Calculated properties

Formula; Symmetry; Case; Functional; Remark; Result; measured
TiAgAl2; P4/mmm, #123; -; PBE; -; volume 16.4 Å³/atom; -
PbICl; P4/nmm, #129; -; r²SCAN+rVV10; -; "density 6.74 g/cm³; energy above competing phases 15 meV/atom; cohesive energy 3.05 eV/atom"; -
TlSbO2; C2/c; -; HSE06; -; computed band gap 1.79 eV; -
fcc Ir; -; under an applied pressure of 8 GPa; PBEsol; -; "elastic constant C44 306.1 GPa; Poisson's ratio (Hill average) 0.248; longitudinal speed of sound in a polycrystal 5.802 km/s; transverse speed of sound in a polycrystal 3.361 km/s; elastic Debye temperature 462.7 K"; "Ir (Fm-3m) at ambient pressure: C44 270 GPa (0 K), Poisson's ratio 0.26, Debye temperature 420 K (calorimetric, limit T to 0 K); Ir (cubic, Fm-3m) at ambient pressure: longitudinal speed of sound 5.416 km/s (0 K), transverse speed of sound 3.14 km/s (0 K)"
Zn2TeSe; P-4m2; -; PBEsol; -; "transverse speed of sound in a polycrystal 2.125 km/s; elastic Debye temperature 241.4 K"; -
rock-salt ZrN; Fm-3m; +2.25% shear strain between [110] and [001]; r2SCAN; -; "density of states within about 0.2 eV of the Fermi level 0.324 states/eV per atom; mean Fermi velocity 10.28 10⁵ m/s; Drude plasma energy (mean over directions) 8.827 eV; resistivity times mean free path, ρλ (mean over directions) 6.780 10⁻¹⁶ Ω m²; energy relative to the unstrained cell 2.614 meV/atom; shear stress 2.984 GPa"; ZrN (Fm-3m): plasma energy 7.66 eV (film, 295 K, Drude-Lorentz fit to published optical spectra)
CsBr4Cl; P21/m; -; r²SCAN+rVV10; -; computed band gap 2.11 eV; -
CaYGeH; P-6m2; -; PET-OMAD-S (machine-learned potential); -; "shear modulus (Hill average) 22.74 GPa; Young's modulus (Hill average) 59.99 GPa; Poisson's ratio (Hill average) 0.319"; -
VCoSi; F-43m, #216; -; LDA; -; energy of formation -0.65 eV/atom; -
MgCd2Se3; P3m1; -; PET-OMAD-S (machine-learned potential); -; bulk modulus 49 GPa; -
LaRuSi3; I4mm; -; r2SCAN; -; "density 5.94 g/cm³; energy above competing phases 4 meV/atom; cohesive energy 5.58 eV/atom; states at Fermi level 0.37 per eV per atom"; -
Ba2WO5; Pnma, #62; -; r2SCAN; without LO-TO splitting; top optical phonon 842 cm-1; -